Mn4As3 (C2/m)
functional: r2SCAN
remark: the magnetic order is undecided
magnetic moment: 0.60 μB/atom

EuMgSi (Pnma)
functional: r2SCAN
magnetic moment: 2.33 μB/atom
experiment: saturation moment per atom = 2.3 μB (powder, 3 K, vibrating sample magnetometry)